crystal; symmetry; system; theory; magnetic-ion share of the DMFT DOS at the gap edge where that share is smaller (0 if gapless or if a wide band sets the gap) [%]; electronic heat capacity coefficient by DMFT [mJ/(mol K²)]; experiment
NiCoSe2; P-4m2; double counting: fixed, kelvin: 600; PBEsol+DMFT at 600 K with a fixed double counting; 0.0; 27.6; -
LiTcO₃; R3c; double counting: following, kelvin: 600; PBEsol+DMFT at 600 K; 0.0; 13.5; -
TiVSe4; P2/m; double counting: fixed, kelvin: 600; PBEsol+DMFT at 600 K with a fixed double counting; 0.0; 19.2; -
ZrVSe₄; P2/m; double counting: fixed, kelvin: 600; PBEsol+DMFT at 600 K with a fixed double counting; 0.0; 27.6; -
Fe2AsSe3; Pm; double counting: fixed, kelvin: 600; PBEsol+DMFT at 600 K with a fixed double counting; 0.0; 18.6; -
CaRhO₃; Cmcm; double counting: following, kelvin: 600; PBEsol+DMFT at 600 K; 0.0; 20.0; -
tetragonal CoSe; P4/nmm; double counting: fixed, kelvin: 600; PBEsol+DMFT at 600 K with a fixed double counting; 0.0; 13.6; -
YTi₆Cl₁₆; P-3m1; double counting: following, kelvin: 600; PBEsol+DMFT at 600 K; 0.0; 108; -
LiNiO₂; C2/m; double counting: following, kelvin: 600; PBEsol+DMFT at 600 K; 0.0; 30.8; -
CuV2O4; Fd-3m; double counting: following, kelvin: 600; PBEsol+DMFT at 600 K; 0.0; 162.4; -
NaRuO₂; Fd-3m; double counting: following, kelvin: 600; PBEsol+DMFT at 600 K; 0.0; 84.0; -
AcCoBr; P-3m1; double counting: following, kelvin: 600; PBEsol+DMFT at 600 K; 0.0; 13.5; -
spinel LiTi2O4; Fd-3m; -; PBEsol+DMFT at 600 K; 0.0; 13.3; Sommerfeld coefficient 19.18 mJ/(mol K²) (from 8 to 20 K, from the heat capacity, on a polycrystal)
CaNi₅; P6/mmm; double counting: fixed, kelvin: 600; PBEsol+DMFT at 600 K with a fixed double counting; 0.0; 42.6; -
LiTiO₂; I4₁/amd; double counting: following, kelvin: 600; PBEsol+DMFT at 600 K; 0.0; 4.4; -
cobalt pentlandite (Co₉S₈); -; -; PBEsol+DMFT at 600 K with a fixed double counting; 0.0; 19; -
NiOsSe4; P21/c; -; PBEsol+DMFT at 600 K with a fixed double counting; 0.0; 13.2; -
cubic perovskite SrCrO₃; Pm-3m; double counting: following, kelvin: 600; PBEsol+DMFT at 600 K; 0.0; 26.0; -
AgV₃S₆; P31m; double counting: fixed, kelvin: 600; PBEsol+DMFT at 600 K with a fixed double counting; 0.0; 81; -
Cu₆CdO₈; Fm-3m; double counting: following, kelvin: 600; PBEsol+DMFT at 600 K; 0.0; 42; -
HgV₄O₈; I4/m; double counting: following, kelvin: 600; PBEsol+DMFT at 600 K; 0.0; 143; -
CoPtO₄; Fdd2; double counting: following, kelvin: 600; PBEsol+DMFT at 600 K; 0.0; 12.6; -
spinel MgTi₂S₄; Fd-3m; double counting: fixed, kelvin: 600; PBEsol+DMFT at 600 K with a fixed double counting; 0.0; 35.7; -
Ti₃Se₄; P6₃/m; -; PBEsol+DMFT at 600 K with a fixed double counting; 0.0; 8.4; -